First-principles data

Task: estimate the WC result for PbZnSe2 (Cm).
Answer: volume per atom 28.1 A^3/atom

Task: estimate the HSE result for Zr2NbRuN4 (Pmm2).
Answer: volume per atom 11.5 A^3/atom

Q: What does r2SCAN+rVV10 give for ZrCl4 (P2/c, #13)?
A: The volume per atom is 27.2 A^3/atom.
In experiments on it, the volume is 27.82 Å³/atom (diffraction).

Task: estimate the r²SCAN result for NaLa2RuO6 (P21/c).
Answer: volume per atom 13.3 A^3/atom
As measured, it has a volume of 13.24 Å³/atom (diffraction).

Q: What does PET-OMat-S (machine-learned potential) give for chalcopyrite ZnSiAs2?
A: The volume per atom is 22.2 A^3/atom.

Task: estimate the r²SCAN result for Ti4AgGaC2 (P63/mmc, #194).
Answer: volume per atom 13.9 A^3/atom

Task: estimate the r²SCAN result for CoRh3P4S4 (R3, #146).
Answer: volume per atom 14.7 A^3/atom

Q: What does r²SCAN give for Ho4Si2O7S3 (I41/amd, #141)?
A: The volume per atom is 14.2 A^3/atom.
When it is measured, the volume is 14.40 Å³/atom (diffraction).

Task: estimate the DFT-LDA result for 10H-SiC (P3m1, #156).
Answer: volume per atom 10.2 A^3/atom
Measurements on SiC (P3m1) find a volume of 10.34 Å³/atom (diffraction).

Q: What does GGA-PBEsol give for Sb2Te2Se (P21/m, #11)?
A: The volume per atom is 29.9 A^3/atom.
As measured, Sb2Te2Se (R-3m) has a volume of 30.32 Å³/atom (302 K, diffraction).

Q: What does PET-MAD-S 1.6 (machine-learned potential) give for CsClF6 (R-3, #148)?
A: The volume per atom is 16.9 A^3/atom.

Q: What does GGA-PBEsol give for Pb3SnSe2Te2 (Cm, #8)?
A: The volume per atom is 30.3 A^3/atom.

Q: What does r²SCAN give for Sc3Co2Si3 (Cmcm, #63)?
A: The volume per atom is 15.6 A^3/atom.

Q: What does r²SCAN give for YH3 (P63cm, #185)?
A: The volume per atom is 9.6 A^3/atom.
When YH3 (P-3c1) is measured, the volume is 9.57 Å³/atom (diffraction).

Q: What does r2SCAN+U give for NiAsO3 (P-31m, #162)?
A: The volume per atom is 12.6 A^3/atom.

Q: What does r2SCAN+rVV10 give for Sr3SnH2 (Cmcm, #63)?
A: The volume per atom is 26.7 A^3/atom.

Q: What does r²SCAN give for YAgAl2 (Cmcm, #63)?
A: The volume per atom is 19.7 A^3/atom.

Q: What does r2SCAN+rVV10 give for delta′-NbN (P63/mmc) (-0.8% uniaxial strain along [0001])?
A: The volume per atom is 10.6 A^3/atom.
When unstrained NbN (P63/mmc) is measured, the volume is 10.55 Å³/atom (diffraction).

Task: estimate the GGA-PBEsol result for Al6P2AsSb3 (P3m1, #156) (under biaxial strain of -1.5% in the (11-20) plane).
Answer: volume per atom 24.5 A^3/atom

Task: estimate the HSE result for KInSb (C2/m, #12).
Answer: volume per atom 36.7 A^3/atom

Task: estimate the r²SCAN result for BaH2SiP4O14 (P-1, #2).
Answer: volume per atom 11.7 A^3/atom
Measurements on it find a volume of 11.63 Å³/atom (diffraction).

Task: estimate the HSE06+D3 result for Mg6Sb3As (P3m1).
Answer: volume per atom 23.3 A^3/atom

Q: What does r2SCAN+rVV10 give for BiScSe3 (R3m, #160)?
A: The volume per atom is 26.4 A^3/atom.

Q: What does PBEsol+D3 give for Na2LiAg3C6 (R32, #155) (uniaxial strain ε = +1.5% along [11-20])?
A: The volume per atom is 18.7 A^3/atom.